Calculated properties

Compound	Space group	System	Method	Remark	Result	experiment
(S8)3(AsI3)	No. 160	-	r2SCAN+rVV10	-	energy above hull 0.0 meV/atom; cohesive energy 2.93 eV/atom; density 2.68 g/cm³; formation energy with spin-orbit coupling -0.027 eV/atom	-
Ag2CuSnSe4	I-4	-	r2SCAN+rVV10	-	elastic constant (C11) 70.7 GPa; elastic constant (C12) 57.6 GPa; elastic constant (C13) 54.5 GPa; elastic constant (C33) 65.8 GPa; elastic constant (C44) 16.3 GPa; elastic constant (C66) 20.5 GPa	-
BaZnSi	No. 187	-	r²SCAN	-	wavelength (dip in reflectance) 560 nm; reflectance (dip in reflectance) 32 %	-
YBi15O24	No. 1	(12-1) slab	r²SCAN	-	surface energy 0.3 J/m2	-
CaY2Se4	No. 74	T/K = 300	r2SCAN+rVV10	-	median free path (heat carriers) 36 nm; median speed (heat carriers) 2.2 km/s; median lifetime (heat carriers) 17 ps	-
Cs3BiV2O8	P-3m1	-	HSE	-	theoretical band gap 4.7 eV	-
Hf3FeGa3	No. 12	-	r²SCAN	-	volume 17 Å³/atom	-
Cd2TiO4	No. 227	-	r2SCAN shifted to the HSE06 gap	-	refractive index at long wavelengths 2.06; electronic permittivity 4.24; refractive index at 589 nm 2.11; Abbe number 30; onset of direct absorption at 1 per μm 4.94 eV; theoretical onset above band gap 1.01 eV	-
Mg4Sb2O9	P-3c1	-	r²SCAN	-	mean phonon frequency (Mg) 329 cm-1; mean phonon frequency (Sb) 240 cm-1; mean phonon frequency (O) 472 cm-1	-
CeMnO(AsO4)	No. 15	-	r2SCAN+U	-	distance to the next valence band of its spin 0.00 eV; distance to the valence top of the other spin 2.80 eV	-
BaZnSn2	No. 63	-	r²SCAN	-	mean Bader basin volume (Ba) 29.1 Å³; mean Bader basin volume (Zn) 19.6 Å³; mean Bader basin volume (Sn) 34.0 Å³	-
ZrRhIn2	No. 139	-	r²SCAN	-	nearest neighbours (Rh–In) 2.76 Å; nearest neighbours (Zr–Rh) 2.87 Å; nearest neighbours (In–In) 3.10 Å	-
1T-platinum disulfide	-	interchange of one Pt atom and one S atom, charge: 0	r2SCAN+rVV10	-	energy to exchange two nearby atoms 3.45 eV	-
Mg0.5Cd0.5CN2	No. 166	configurationally random alloy	r²SCAN	-	volume 12 Å³/atom	-
HgCu7	No. 225	-	HSE	doubtful: it includes the strain energy of another functional's geometry	energy of formation 0.1 eV/atom	-
HfMnP	No. 62	double counting: fixed, bands: pbesol, kelvin: 300	PBEsol+DMFT at 300 K with a fixed double counting, paramagnetic	-	paramagnet's gap by DMFT 0.0 eV; paramagnet's largest lasting local moment along one axis by DMFT 1.68 μB; largest instantaneous local moment along one axis by DMFT 2.50 μB	-
ordered Mg0.8Cd0.2S	No. 156	-	r²SCAN	-	largest Pockels coefficient 0.88 pm/V; largest n3r 7.28 pm/V; largest n3r over the permittivity along the field 1.02 pm/V	-
Y2ZrTe4	No. 12	-	r2SCAN+rVV10	-	interband ε2 (3 eV) 8.3; interband ε2 (5 eV) 7.9	-
ZrNbAlC	No. 164	(11-20) slab, 8.0-Å-thick slab	HSE	-	density of states within about 0.2 eV of the Fermi level 0.455 states/eV per atom	-
Y2Cu5Zn5	No. 47	-	r²SCAN	-	width of hyperbolic range 0.00 eV; mean interband ε2 from 800 to 2500 nm 43	-
Ca2GaGeAs	P21/m	-	r2SCAN+rVV10	-	interband onset 0.87 eV; sunlight absorbed by an opaque piece 59 %; daylight through a 10 nm film 33 %; width of hyperbolic range 0.00 eV; mean interband ε2 from 800 to 2500 nm 6.1	-
TiGe	No. 63	spin-orbit: if heavy	r2SCAN with the coupling to phonons	-	Sommerfeld coefficient γ in r2SCAN, with any correction for spin-orbit coupling 2.85 mJ/(mol K²)	-
La3Rh2Pt7	No. 166	-	r²SCAN	-	colour CIELAB (L*) 82; colour CIELAB (a*) 1; colour CIELAB (b*) 4; colour CIELAB (C*) 4	-
Ge2Ga2S5	No. 164	-2.4% equibiaxial strain in (0001)	LDA	-	density of states within about 0.2 eV of the Fermi level 0.165 states/eV per atom; energy relative to the unstrained cell 10.87 meV/atom; mean in-plane stress, positive in tension -3.828 GPa	-
rock-salt lanthanum phosphide	-	-	r2SCAN+rVV10	-	volume 28 Å³/atom	volume 27.18 Å³/atom (diffraction)
Ti8Ga2C3N3	No. 164	-	r²SCAN	-	absorption of a small sphere in water (400 to 700 nm) 16 μm²/μm³; absorption of a small sphere in water (700 to 1350 nm) 4.5 μm²/μm³	-
monoclinic lithium carbonate	-	temperature: 300, mass of: Li, mass: 23.0	Boltzmann equation in r2SCAN, with Li's mass set to 23	-	mean lattice thermal conductivity at 300 K by the Boltzmann equation in r2SCAN, with one element's mass changed 5.36 W/(m K); lattice thermal conductivity in its best direction at 300 K by the Boltzmann equation in r2SCAN, with one element's mass changed 7.12 W/(m K); lattice thermal conductivity in its worst direction at 300 K by the Boltzmann equation in r2SCAN, with one element's mass changed 3.54 W/(m K); ratio of the best direction's lattice thermal conductivity to the worst's at 300 K by the Boltzmann equation in r2SCAN, with one element's mass changed 2.01; mean lattice thermal conductivity with one isotope of each element at 300 K by the Boltzmann equation in r2SCAN, with one element's mass changed 5.44 W/(m K); mean width of the phonons, as a share of their frequency, at 300 K by the Boltzmann equation in r2SCAN, with one element's mass changed 3.33 %	-
K3H2At3	P-1	-	r2SCAN+rVV10	-	theoretical least direct gap 3.91 eV; theoretical band gap with spin-orbit coupling 3.08 eV; theoretical least direct gap with spin-orbit coupling 3.08 eV	-
gamagarite (Ba2FeV2O8(OH))	-	-	r2SCAN+U	-	energy above hull 0.0 meV/atom; density 4.66 g/cm³	-
ZnBeS2	No. 33	-	r²SCAN	-	largest shear thickness coupling k2 0.1 %; largest clamped film e31f 0.06 C/m²; largest harvesting figure 0.1 GPa	-
In3GaAl4N8	No. 81	neutral vacancy on the nitrogen sublattice (V_N) (next to 2 Al, 1 Ga and 1 In), 32-atom supercell	HSE	-	theoretical widest gap near the Fermi level 2.326 eV; theoretical gap between filled and empty levels 0.000 eV	-
galaxite (manganese aluminate)	-	-	GGA-PBEsol	not the ground state	shear modulus (Hill average) 79.84 GPa; Young's modulus (Hill average) 210.8 GPa; elastic constant C11 267.0 GPa; elastic constant C44 104.2 GPa; largest spin moment on one atom 4.367 μB; transverse speed of sound in a polycrystal 4.373 km/s	shear modulus 88.7 GPa (single crystal, Brillouin scattering), C11 271.3 GPa (single crystal, Brillouin scattering), C44 124.9 GPa (single crystal, Brillouin scattering), ordered moment 3.91 μB (cubic, for Mn, 4.2 K)